Computed values

According to MACE-MPA-0 (machine-learned potential), Al₃Cu₃IrNi₂Hf₃ (Imm2, orthorhombic) has a cell volume per atom of 14.8 A^3/atom.
At the DFT-r2SCAN level, CrAlCoBSe₆ (R3, rhombohedral) shows a cell volume per atom of 19.0 A^3/atom.
According to DFT-PBEsol, Ag₆AsPS₆ (R3, rhombohedral) (at 1 GPa) has a cell volume per atom of 19.7 A^3/atom.
According to HISS, Pb4MgS5 (R-3m) (at 1 GPa) has a cell volume per atom of 24.2 A^3/atom.
At the r²SCAN+D3(BJ) level, MoTaS₃Te (P3m1, trigonal) shows a cell volume per atom of 20.3 A^3/atom.
At the DFT-PBEsol level, Mn4Si3Ge (R3) shows a cell volume per atom of 11.5 A^3/atom.
At the r²SCAN+U level, TiMnLaSrO₆ (P1, triclinic) shows a cell volume per atom of 12.1 A^3/atom.
According to DFT-PBEsol, Co₆Ir₃MoNb₂ (Pmmm, orthorhombic) (+2.4% biaxial strain in the (001) plane) has a cell volume per atom of 12.9 A^3/atom.
At the HISS level, SnCdPAs (I2₁2₁2₁, orthorhombic) (-2% biaxial strain in the (100) plane) shows a cell volume per atom of 25.9 A^3/atom.
At the HSE06+D3(BJ) level, rhombohedral Sb2Te3 (R-3m) shows a cell volume per atom of 30.4 A^3/atom. In experiments on it, the volume is 31.24 Å³/atom (diffraction).
According to MACE-MPA-0+D3(BJ) (machine-learned potential), TlGaO2Cl2 (C2/c) has a cell volume per atom of 18.9 A^3/atom.
At the DFT-r2SCAN level, NaRbTeF₆ (P312, trigonal) shows a cell volume per atom of 19.7 A^3/atom.
According to r²SCAN+rVV10, CdHgPo₂ (R3m, rhombohedral) has a cell volume per atom of 37.9 A^3/atom.
At the DFT (LDA) level, CdPbTe₂ (P3m1, trigonal) shows a cell volume per atom of 38.3 A^3/atom.
According to DFT-r2SCAN, Pb₂Zr₃HfAs₂ (P3̄m1, trigonal) (P-3m1 order with 17% unlike pairs) has a cell volume per atom of 22.8 A^3/atom.
According to r²SCAN+rVV10, Mg₅Te₄S (R3m, rhombohedral) has a cell volume per atom of 31.0 A^3/atom.